Calculated properties

CuP<sub>2</sub> (P2<sub>1</sub>/c), r2SCAN-optimized structure by DD-r²SCANH with spin-orbit coupling => calculated band gap 1.35 eV [measured: band gap 1.55 eV (optical absorption edge at room temperature)]
SrPb<sub>2</sub>OsO<sub>6</sub> (P2<sub>1</sub>/c) by DFT-HSE06 => calculated band gap 0.38 eV
Ca<sub>2</sub>Pb<sub>3</sub>O<sub>8</sub> (C2/m) by HISS => calculated band gap 3.08 eV
SmMg2H7 (P41212) by DFT-HSE06 (remark: 4f levels left out) => calculated band gap 3.27 eV
Ta<sub>2</sub>WRh (Fm-3m) by LDA (VWN) => calculated band gap 0.00 eV
weberite-type Na<sub>2</sub>Te<sub>2</sub>O<sub>7</sub> by r²SCANh => calculated band gap 2.59 eV
KRb₃Sr₄Bi₄ (I4mm, no. 107), +3.6% biaxial strain in the (001) plane by DFT-HSE06 => calculated band gap 1.01 eV
RaSr(O<sub>2</sub>)<sub>2</sub> (C2/m) by DFT-HSE06 => calculated band gap 4.52 eV
SrPt4Si4 (I4/m) by DFT-r2SCAN => calculated band gap 0.00 eV
MoRu (Pmma) by DFT-HSE06 => calculated band gap 0.00 eV [measured: Mo0.5Ru0.5 (alloy): band gap 0 eV (a metal, no gap)]
ScBiO<sub>3</sub> (C2/m) by DD-RSH-CAM => calculated band gap 3.96 eV
zircon-type LuVO<sub>4</sub> (I4<sub>1</sub>/amd), uniaxial strain ε = +1.2% along [001] by TASK => calculated band gap 3.76 eV [measured: unstrained LuVO4 (I41/amd): band gap 3.8 eV (single crystal)]
BaZnIn<sub>3</sub> (I4mm) by DFT-HSE06 => calculated band gap 0.00 eV
MgCdZn<sub>2</sub>Te<sub>4</sub> (I-4) by r²SCAN+rVV10 => calculated band gap 1.91 eV
ScTiB<sub>4</sub> (P6/mmm) by DFT-r2SCAN => calculated band gap 0.00 eV
RbSrPSe<sub>4</sub> (P2<sub>1</sub>/m) by DFT-HSE06 => calculated band gap 2.52 eV
Sr<sub>7</sub>PtGa<sub>16</sub>Te<sub>16</sub>Se<sub>16</sub> (P2) by HSEsol => calculated band gap 1.71 eV
Sr4MnSn3O12 (Im-3m) by DFT-HSE06 => calculated band gap 3.24 eV
Ba<sub>2</sub>In<sub>3</sub>Si (Amm2) by DFT-HSE06 => calculated band gap 0.00 eV
Gd4Po3S4 (C2/m) by DFT-HSE06 => calculated band gap 1.65 eV
Cs<sub>2</sub>RbMnO<sub>4</sub> (Imm2), up-up-down spin configuration by DFT-HSE06 (remark: doubtful: the run may have ended in a false, metastable or unconverged electronic or spin state) => calculated band gap 3.73 eV
CaPb<sub>2</sub>SnTe<sub>4</sub> (P2/m), uniaxial strain ε = +2.4% along [001] by DFT-PBEsol => calculated band gap 0.41 eV
RaCoCl<sub>4</sub> (I4<sub>1</sub>/amd) by r²SCAN+U+rVV10 => calculated band gap 3.76 eV
Cu<sub>5</sub>Si (P-62m) by HISS+SOC => calculated band gap 0.00 eV